First-principles data

Cu₃TlS₃ [Pm-3n], (1 1 0) slab
functional: DFT (r2SCAN)
E_vac − EF: 4.80 eV

SnNb₄C₂S [P-6m2]
functional: DFT (r2SCAN)
ρλ figure of merit along the worst transport axis: 30.6 ×10⁻¹⁶ Ω m²

Sc3Mg7N2 [P63/mmc]
functional: DFT (r2SCAN)
ρ: 2.42 g/cc
ΔE vs. competing phases: 3 meV/atom
cohesive energy Ec: 3.54 eV per atom
density of states at the Fermi level: 0.38 per eV per atom

HgAuCsTe₂ [Cmme]
functional: DFT-PBEsol
remark: doubtful
relative permittivity εr (electronic contribution, averaged over directions): 8.011
directionally averaged long-wavelength refractive index: 2.830

GaZnMg₆Ba₂ [R-3m]
functional: DFT (r2SCAN)
Drude plasma frequency: 2.37 eV
Fermi-surface rms average of vF: 4.15 ×10⁵ m/s
electrical resistivity times electron MFP: 38.9 ×10⁻¹⁶ Ω m²
ħω_p,min: 2.05 eV
maximum plasma frequency: 2.51 eV
resistivity × MFP along the best axis: 33.8 ×10⁻¹⁶ Ω m²

CdHg₂Te₃ [Cc], Te vacancy, site 4a at 0.37 0.42 0.12, in the growth that favours it most
functional: r²SCAN+rVV10 with HSE06 band edges
remark: further charges may be stable
ΔHf (EF = E_VBM + Eg/2): 1.18 eV

hexagonal La₂O₃ [P-3m1], La-site Al
functional: hybrid DFT (HSE06)
defect magnetic moment μ in the q = +1 state: 1 μB
defect magnetic moment μ in the q = 0 state: 0 μB
defect magnetic moment μ in the q = -1 state: 1 μB

stibnite Sb2S3 [Pnma], Sn on Sb's site, site 4c at 0.35 0.25 0.96
functional: hybrid DFT (HSE06)
(1+/1-) thermodynamic transition level above the valence band edge: 0.69 eV
(1+/1-) thermodynamic transition level below the conduction band edge: 1.15 eV

SnAg₄P₁₀ [R3m], at 300 K
functional: DFT (r2SCAN)
frequency ω at which the normalized cumulative κL reaches 50%: 35 cm^-1
frequency ω at which the normalized cumulative κL reaches 90%: 133 cm^-1

hexagonal MnAs
functional: DFT (r2SCAN)
average volume per atom: 17.4 Å3/atom
experiment: MnAs (Pnma): volume 16.73 Å³/atom (diffraction)

ordered Ba₀.₂₅Ca₀.₇₅Te [P4/mmm]
functional: DFT (LDA)
lowest q = 0 optical phonon frequency ν_opt (minus sign if imaginary): 33.51 cm^-1

Ca2IrPd3Ge4 [P-4m2], 193Ir Mössbauer spectrum
functional: DFT (r2SCAN)
δIS (Ir, rel. to Ir metal): -0.32 mm/s